Computed values

Formula	Symmetry	Case	Theory	Remark	Result	experiment
orthorhombic Pb<sub>2</sub>GaNbO<sub>6</sub>	#36	-	r2SCAN, averaged at 300 K	-	avg. m<sub>h</sub>* 0.66 m_0	-
InGaSSe	Cm	sheet, 1 layer	PBE+D3(BJ)	-	cleavage energy 0.30 J/m2	-
cubic Pa<sub>4</sub>Co<sub>4</sub>InSn<sub>3</sub>	#215	-	r2SCAN meta-GGA	-	r2SCAN electron-phonon resistivity at 300 K in the lowest-resistivity direction 126.24 uOhm cm; maximum-to-minimum directional resistivity ratio from the r²SCAN functional 1; phonon-limited resistivity at 77 K from the Ziman formula (r2SCAN) 25.44 uOhm cm; r2SCAN phonon-limited TCR at 300 K 0.346 % per K; Drude mean free time of electrons at 300 K from the r2SCAN functional 10.7 fs; Drude plasma frequency calculated with r2SCAN 1.91 eV	-
monoclinic PdBrF	#4	-	rev-vdW-DF2	-	computed bandgap energy 0.39 eV	-
orthorhombic KGaO<sub>2</sub>	#46	-	r2SCAN meta-GGA	-	ΔE<sub>f</sub> -2.02 eV per atom	-
Zn3WN4	Pmn21	temperature: 300	Boltzmann equation in PET-MAD, on a structure that the potential relaxed and DFT didn't	-	isotropic average of the lattice thermal conductivity κ<sub>l</sub> at 300 K from MLP-based BTE calculations 45.20 W/mK; maximum directional lattice thermal conductivity κ<sub>lat</sub> at T = 300 K (BTE with MLIP force constants) 46.55 W/mK; min. principal κ<sub>L</sub> (300 K, BTE, MLIP) 42.82 W/mK; ratio of κ<sub>L</sub> along the most conductive direction to that along the least conductive at 300 K (Boltzmann transport, ML interatomic potential) 1.09; isotropic average of κ<sub>l</sub> at 300 K in the absence of isotopic disorder (MLFF-based Boltzmann transport calculation) 52.45 W/mK; phonon ⟨Γ/ω⟩ at 300 K (MLIP, BTE) 0.6 %	-
monoclinic ScGa<sub>3</sub>N<sub>4</sub>	#8	-	DFT (PBEsol)	-	average volume per atom 12.1 Å3/atom	-
tetragonal Tl<sub>2</sub>ZnF<sub>4</sub>	#139	-	HSE06 hybrid DFT	-	computed min. direct gap 4.93 eV; density 7.42 g/cm³	-
rock-salt SnAs	Fm-3m	-	PET-OMAD-S (machine-learned potential)	without LO-TO splitting	highest-frequency Γ mode without LO–TO splitting 95 cm-1	-
trigonal WZrS<sub>3</sub>Se	#156	(0001)-plane biaxial strain: +2.4%	r2SCAN+D3(BJ)	-	average volume per atom 21.5 Å3/atom	-
rhombohedral Sm<sub>2</sub>Rh<sub>17</sub>	#166	-	DFT (PBE)	-	G 75 GPa; Young's modulus E 200 GPa	-
trigonal TaSiC<sub>2</sub>	#156	-	DFT (PBEsol)	-	wavenumber of the lowest-lying optical phonon at the Brillouin zone centre (negative if imaginary) 58.05 cm-1	-
K2LiCrF6	P4/mmm	-	HSE06 hybrid DFT	-	computed min. direct gap 5.17 eV; density 3.14 g/cm³	-
hcp Cd	-	(10-10)-plane biaxial strain: +0.75%	DFT (PBEsol)	-	lattice parameter c 5.526 Å; density 8.837 g/cm³; avg. NN distance r<sub>NN</sub> 2.963 Å; minimum first-shell distance around Cd 2.963 Å; first-shell Cd bond distance (max.) 3.257 Å; lattice strain perpendicular to the (10-10) planes -0.359 %	unstrained Cd (hcp, P63/mmc): density 8650 kg/m³, or 8.65 g/cm³ (293 K); unstrained Cd (hexagonal, P63/mmc): a = 2.98, c = 5.62 Å
β-La	-	-	DFT (PBE)	doubtful	directionally averaged linear coefficient of thermal expansion (CTE) at 300 K 6.457 ×10⁻⁶ K⁻¹; macroscopic Grüneisen parameter at 300 K 0.418	La (P63/mmc): linear thermal expansion coefficient 4.9 10⁻⁶/K (273 to 373 K), Grüneisen parameter 0.7
triclinic Cr<sub>4</sub>O<sub>3</sub>(AsO<sub>4</sub>)<sub>2</sub>	#2	-	r2SCAN+U	-	density 4.90 g/cm³	-
tetragonal ScGaAl<sub>2</sub>N<sub>4</sub>	#111	-	MACE-MPA-0 (machine-learned potential)	-	shear modulus (VRH average) 84.43 GPa; Young's modulus E in the Hill approximation 218.0 GPa; C<sub>11</sub> 230.0 GPa; C<sub>12</sub> 142.2 GPa; C<sub>13</sub> 140.6 GPa; C<sub>33</sub> 260.9 GPa	-
trigonal HfTi<sub>2</sub>C<sub>2</sub>N	#164	-	DFT-LDA	doubtful: it includes the strain energy of another functional's geometry	ΔE<sub>f</sub> -1.33 eV per atom	-
tetragonal PtThTe	#129	-	DFT (PBEsol)	-	room-temperature resistivity 26.6 uOhm cm	-
trigonal YAgCdP<sub>2</sub>	#156	-	r2SCAN+rVV10	-	minimum optical phonon frequency at q = 0 81 cm-1; frequency of the highest optical mode at the Γ point (LO–TO splitting included) 303 cm-1	-
hexagonal RbW<sub>4</sub>S<sub>8</sub>	#187	-	r2SCAN+rVV10	-	largest principal value of ω<sub>p</sub> 2.23 eV; plasma frequency anisotropy ω<sub>p</sub>,max/ω<sub>p</sub>,mid 1.0	-
Ba2SrPt2	R-3	-	r2SCAN meta-GGA	-	density 7.63 g/cm³; energy relative to competing phases 6 meV per atom; E<sub>coh</sub> 4.23 eV per atom; density of states at the Fermi energy 0.44 per eV per atom	-
tetragonal TiMnCu	#129	-	r2SCAN meta-GGA	-	magnetic moment 0.00 μB per atom	-
cubic perovskite CaZrO<sub>3</sub>	-	same cell size and shape as SrZrO<sub>3</sub>	PBE0@PBE	-	computed direct gap E<sub>g</sub>,dir 6.332 eV	-
A15 Nb<sub>3</sub>Sb	-	-1.2% [001] uniaxial strain	DFT (PBEsol)	doubtful	mean density of states in a window of roughly ±0.2 eV centred on E<sub>F</sub> 0.479 states/eV per atom	-
Li2PdO2	Immm	-	r2SCAN meta-GGA	-	magnetic moment 0.00 μB per atom	-
wurtzite ZnS	-	(0001)-plane biaxial strain: -3%	PBEsol+D3	-	harmonic mean of the directional hole effective masses 0.434 m_0; elastic strain energy 19.57 meV per atom; average in-plane normal stress (+ tensile, − compressive) -5.452 GPa	unstrained ZnS (P63mc): hole mass 0.49 m_e (in the basal plane, top)
rhombohedral Ni<sub>3</sub>O<sub>2</sub>	#166	-	DFT (PBEsol)	-	mean density of states in a window of roughly ±0.2 eV centred on E<sub>F</sub> 0.869 states/eV per atom; shear modulus (VRH average) 20.12 GPa; Young's modulus E in the Hill approximation 56.60 GPa; Hill-averaged Poisson ratio 0.406; longitudinal wave speed c<sub>L</sub> in a polycrystal 4.467 km/s; aggregate shear-wave velocity V<sub>S</sub> 1.773 km/s	-
trigonal Li<sub>7</sub>Sb<sub>2</sub>	#164	-	DFT (PBE)	-	average volume per atom 17.5 Å3/atom	-
tetragonal InAlSb<sub>2</sub>	#115	(001)-plane biaxial strain: -1.5%	DFT (PBEsol)	-	wavenumber of the lowest-lying optical phonon at the Brillouin zone centre (negative if imaginary) 43.39 cm-1; average κ<sub>L</sub> at 300 K 12.39 W/mK; κ<sub>L</sub> (⊥ c, 300 K) 13.18 W/mK; κ<sub>L</sub>,c(300 K) 10.81 W/mK; average lattice thermal conductivity of the isotopically pure crystal at 300 K 12.47 W/mK	-
orthorhombic BaCdS<sub>2</sub>	#62	-	HSE06+D3	-	magnetic moment 0.00 μB per atom	-
monoclinic Ca<sub>2</sub>Pd<sub>2</sub>Al	#15	-	r2SCAN meta-GGA	-	solar absorption efficiency of a flat surface 34 %; quasi-static Q<sub>LSPR</sub> (−ε<sub>1</sub>/ε<sub>2</sub>) at 633 nm 0.68; optical reflectance for 633 nm light 67 %; T<sub>vis</sub> (daylight, 10 nm thick film) 37 %; polarization contrast in reflectance at 633 nm 21 points; E<sub>p</sub>,mid/E<sub>p</sub>,max of the three principal plasma energies 0.56	-